Simulation summary

At the r2SCAN+U+rVV10 level, hexagonal NH4Ti(C2O4)2·2H2O (#181) shows a total magnetic moment per atom of 0.00 μB per atom. In experiments on MnFeAl2 (alloy, Pm-3m), the saturation moment per atom is 0.4725 μB (5 K, vibrating sample magnetometry). At the r²SCAN level, tetragonal MnFeAl2 (#123) shows a total magnetic moment per atom of 0.00 μB per atom. At the LDA level, tetragonal AgCo3CuAl3 (#99) shows a total magnetic moment per atom of 0.39 μB per atom. At the r2SCAN+rVV10 level, rhombohedral PaOBr (#166) shows a total magnetic moment per atom of 0.00 μB per atom. According to HSEsol, orthorhombic Na2CuBr4 (#65) has a total magnetic moment per atom of 0.14 μB per atom. According to r2SCAN+U, CuZnNiO3 (Cmcm) has a total magnetic moment per atom of 0.00 μB per atom. At the r²SCAN level, orthorhombic Y2GaS (#63) shows a total magnetic moment per atom of 0.00 μB per atom. At the r2SCAN+U level, monoclinic Li2CuCdF6 (#15) shows a total magnetic moment per atom of 0.10 μB per atom. At the r²SCAN level, YMgO (Cmce) shows a total magnetic moment per atom of 0.00 μB per atom. At the r2SCAN+rVV10 level, rhombohedral Cs3Ce3ThTe8 (#166) shows a total magnetic moment per atom of 0.20 μB per atom. At the PBEsol+SOC level, monoclinic Fe3Ni (#10) (-1% [100] uniaxial strain) shows a total magnetic moment per atom of 2.02 μB per atom. At the r²SCAN level, cubic Nd3Cu3Bi4 (#220) (remark: 4f moments left out) shows a total magnetic moment per atom of 0.00 μB per atom. At the HSE06 level, rhombohedral CoPt2Ni (#166) shows a total magnetic moment per atom of 0.91 μB per atom. According to r2SCAN+rVV10, monoclinic Ag2In2TeS3 (#5) has a total magnetic moment per atom of 0.00 μB per atom. At the r²SCAN level, tetragonal Zr2Co (#140) shows a total magnetic moment per atom of 0.00 μB per atom. According to HSE06, hexagonal Tl2Si2O5 (#194) has a total magnetic moment per atom of 0.00 μB per atom.